Computed values

trigonal CMgO₃ (P321) (at 300 K) was studied in DFT-r2SCAN, where its intragrain lattice thermal conductivity along a for a grain size of 100 nm equals 8.1 W/mK, its single-grain lattice thermal conductivity κl (b axis, 100 nm grain) equals 8.1 W/mK and its intragrain lattice thermal conductivity along c for a grain size of 100 nm equals 6.3 W/mK. Within r2SCAN+rVV10, Rb4FeS4 (P42/nmc) is found to have a ΔE_hull of 69 meV atom⁻¹, a cohesive energy of 3.39 eV per atom and a calculated density of 3.10 g/cc. Ca2Pd3Si5 (Ibam) was studied in DFT-r2SCAN, where its elastic modulus c11 equals 181 GPa, its elastic modulus c12 equals 98.6 GPa, its elastic modulus c13 equals 73.0 GPa, its elastic modulus c22 equals 153 GPa, its elastic modulus c23 equals 94.3 GPa and its elastic modulus c33 equals 159 GPa. Within r2SCAN + SOC, orthorhombic PbS (Cmcm) (remark: The undoped crystal's own electrons and holes change the coefficient by 10 μV/K or more up to 10¹⁸ per cm³ at 900 K, and the second set's often at heavier doping and lower temperature too. Those values hang on the gap, and on giving electrons and holes the same relaxation time. r2SCAN usually makes a gap too narrow. HSE06 gives these bands a gap of 1.29 eV) is found to have a ni at 600 K of 1.8e+15 cm⁻³ and a ni at 900 K of 1.5e+17 cm⁻³. triclinic O₇P₂Te (P-1) (at 600 K) was studied in r2SCAN+rVV10, where its a-axis lattice thermal conductivity equals 1.5 W/mK, its κL along b equals 1.7 W/mK and its lattice thermal conductivity along [001] equals 1.3 W/mK. Within r2SCAN+U, orthorhombic FeO₄Ta (Cmm2) is found to have a mean atoms-in-molecules (AIM) basin volume for Fe of 7.6 Å3, a mean atoms-in-molecules (AIM) basin volume for Ta of 9.0 Å3 and a mean atoms-in-molecules (AIM) basin volume for O of 12.6 Å3. Within SevenNet-0 (machine-learned potential), monoclinic Lu₂O₇Si₂ (C2/m) is found to have an arithmetic mean of the Voigt and Reuss shear moduli of 63.86 GPa, an isotropic Young's modulus in the Voigt–Reuss–Hill (VRH) scheme of 167.6 GPa, a Poisson's ratio (Hill) of 0.312, a polycrystalline longitudinal sound velocity of 6.163 km/s, a speed of sound (shear waves, polycrystal) of 3.222 km/s and an elastic Debye temperature θD of 459.8 K. In experiments on Lu2O7Si2 (C2/m), the Young's modulus is 198 GPa (beta (type C), ceramic, 300 K, nanoindentation). Within DFT-r2SCAN, Ba2Ta15O32 (R-3) (at 300 K) is found to have a wavenumber below which vibrational modes carry 50% of the heat current of 44 cm-1 and a wavenumber below which vibrational modes carry 90% of the heat current of 153 cm-1.